DFT results

[r2SCAN+rVV10] amorphous Sb–Te–Se (23 at.% Sb, 39 at.% Te and 38 at.% Se) (remark: a learned potential made the glass): mass per unit volume = 5.42 g cm⁻³
[r²SCAN] V2Cr2C3 (C2/m): theoretical density = 5.84 g cm⁻³, signed distance to the hull of all other phases (positive above) = 37 meV per atom, E_coh per atom = 5.91 eV/atom, density of states at the Fermi level = 0.64 per eV per atom
[r2SCAN+rVV10] Ti2OSe2 (P6_3/m): theoretical density = 5.01 g cm⁻³, signed distance to the hull of all other phases (positive above) = 47 meV per atom, E_coh per atom = 5.57 eV/atom, density of states at the Fermi level = 0.29 per eV per atom
[r²SCAN] BaTi2PdAs4 (P63/mmc): theoretical density = 6.25 g cm⁻³, signed distance to the hull of all other phases (positive above) = 313 meV per atom, E_coh per atom = 4.05 eV/atom, density of states at the Fermi level = 0.70 per eV per atom
[r²SCAN] CaO (quicklime): theoretical density = 3.38 g cm⁻³, signed distance to the hull of all other phases (positive above) = -965 meV per atom, E_coh per atom = 5.68 eV/atom; vs experiment: density = 3.34 g/cm³ (cubic, 298 K), cohesive energy = 5.47 eV per atom (with the zero-point motion left in, extrapolated to 0 K, from enthalpies of formation and atomisation)
[r2SCAN+rVV10] LiC3O3N3H3Cl (R3m): theoretical density = 1.81 g cm⁻³
[r²SCAN] Ga5RuU (P4/mmm): theoretical density = 9.03 g cm⁻³, signed distance to the hull of all other phases (positive above) = -3 meV per atom, E_coh per atom = 4.14 eV/atom, density of states at the Fermi level = 0.54 per eV per atom
[r2SCAN+rVV10] NbAt4 (C2/m): theoretical density = 7.98 g cm⁻³, formation energy with SOC = -0.217 eV/atom, density of states at the Fermi level with spin-orbit coupling = 0.56 per eV per atom
[r²SCAN] β-calcium: theoretical density = 1.54 g cm⁻³, signed distance to the hull of all other phases (positive above) = 16 meV per atom, density of states at the Fermi level = 1.51 per eV per atom; vs experiment: density = 1.487 g/cm³ (bcc, 773 K)
[r²SCAN] VTi2Mg3N6 (C2/m): theoretical density = 4.37 g cm⁻³, signed distance to the hull of all other phases (positive above) = 28 meV per atom, E_coh per atom = 5.41 eV/atom, density of states at the Fermi level = 0.08 per eV per atom
[r²SCAN] IrCo6CrAs24 (P-1): theoretical density = 6.96 g cm⁻³, signed distance to the hull of all other phases (positive above) = 18 meV per atom, E_coh per atom = 3.65 eV/atom, density of states at the Fermi level = 0.01 per eV per atom
[r²SCAN] VMnC (P4/nmm): theoretical density = 6.01 g cm⁻³, signed distance to the hull of all other phases (positive above) = 43 meV per atom, E_coh per atom = 5.55 eV/atom, density of states at the Fermi level = 0.35 per eV per atom
[r²SCAN] Mn8Si2B3 (Pmmn): theoretical density = 6.23 g cm⁻³, signed distance to the hull of all other phases (positive above) = 65 meV per atom, E_coh per atom = 4.45 eV/atom, density of states at the Fermi level = 0.37 per eV per atom
[GGA-PBEsol] Be2N (P-3m1): theoretical density = 2.19 g cm⁻³, signed distance to the hull of all other phases (positive above) = 469 meV per atom, density of states at the Fermi level = 0.30 per eV per atom
[r²SCAN] Ti2ReZn (Fm-3m): theoretical density = 9.55 g cm⁻³, signed distance to the hull of all other phases (positive above) = 50 meV per atom, E_coh per atom = 4.96 eV/atom, density of states at the Fermi level = 0.61 per eV per atom
[r²SCAN] SrIn2As2 (P63/mmc): theoretical density = 5.44 g cm⁻³, signed distance to the hull of all other phases (positive above) = -62 meV per atom, E_coh per atom = 3.27 eV/atom, density of states at the Fermi level = 0.00 per eV per atom
[GGA-PBEsol] Ga5CrTi2 (P4/mmm): theoretical density = 7.18 g cm⁻³, signed distance to the hull of all other phases (positive above) = 38 meV per atom, density of states at the Fermi level = 0.33 per eV per atom
[r2SCAN+U] Fe4B6O12S (Cm): theoretical density = 3.71 g cm⁻³
[r2SCAN+rVV10] amorphous Nb71Ga19Ta10 oxide (remark: a learned potential made the glass): density (d) = 4.850 g cm⁻³, E = 77.731 GPa, average number of nearest neighbors per cation = 5.489, mean bond length = 1.959 angstrom, formation energy E_f = -2.739 eV/atom
[r2SCAN+U] double perovskite TiNiLa2O6: theoretical density = 6.54 g cm⁻³, signed distance to the hull of all other phases (positive above) = 25 meV per atom
[r2SCAN+rVV10] amorphous Ge–Sb–Te–S (31 at.% Ge, 27 at.% Sb, 25 at.% Te and 17 at.% S) (remark: a learned potential made the glass): density (d) = 5.206 g cm⁻³, E = 29.255 GPa, average coordination number Z = 2.973, mean bond length = 2.650 angstrom, formation energy E_f = -0.003 eV/atom
[GGA-PBEsol] IrNiSb3 (Pnma): theoretical density = 10.20 g cm⁻³, signed distance to the hull of all other phases (positive above) = 205 meV per atom, density of states at the Fermi level = 0.48 per eV per atom
[r²SCAN] MgSiF6 (magnesium fluorosilicate) (R-3): theoretical density = 3.10 g cm⁻³, signed distance to the hull of all other phases (positive above) = -58 meV per atom, E_coh per atom = 5.04 eV/atom
[r²SCAN] 12H-SiAlON (Al5SiO2N5) (P6_3mc): theoretical density = 3.49 g cm⁻³, signed distance to the hull of all other phases (positive above) = 121 meV per atom, E_coh per atom = 5.90 eV/atom; vs experiment: Al5SiO2N5 (12H): density = 3.37 g/cm³ (calculated from lattice parameters)
[r²SCAN] IrLa3 (Cmcm): theoretical density = 7.91 g cm⁻³
[r2SCAN+rVV10] amorphous In82Zn12Si6 oxide (remark: a learned potential made the glass): density (d) = 6.503 g cm⁻³, E = 102.679 GPa, average number of nearest neighbors per cation = 5.388, mean bond length = 2.120 angstrom, formation energy E_f = -1.852 eV/atom
[r2SCAN+rVV10] amorphous Ge–Sb–Te–Se (15 at.% Ge, 11 at.% Sb, 46 at.% Te and 28 at.% Se) (remark: a learned potential made the glass): density (d) = 5.212 g cm⁻³, E = 18.763 GPa, average coordination number Z = 2.463, mean bond length = 2.632 angstrom, formation energy E_f = -0.047 eV/atom
[r²SCAN] Sc2Ba3N4 (Pnna): theoretical density = 5.02 g cm⁻³, E_coh per atom = 4.90 eV/atom
[r2SCAN+U] FeMo3O6 (R3): theoretical density = 6.31 g cm⁻³, signed distance to the hull of all other phases (positive above) = 16 meV per atom
[r²SCAN] WCr3 (Immm): theoretical density = 11.24 g cm⁻³, mean distance to the closest neighbouring atom = 2.508 angstrom, unit-cell edge length a = 2.934 angstrom, lattice constant b = 4.157 angstrom, c-axis length = 8.230 angstrom, average Cr-site bond length (8 nearest neighbors) = 2.531 angstrom
[r²SCAN] HfGeO4 (hafnium germanate) (I4_1/a): theoretical density = 8.44 g cm⁻³, signed distance to the hull of all other phases (positive above) = -18 meV per atom, E_coh per atom = 6.43 eV/atom
[r²SCAN] amorphous Fe–Co–B (43 at.% Fe, 36 at.% Co and 21 at.% B) (remark: a learned potential made the glass): mass per unit volume = 7.75 g cm⁻³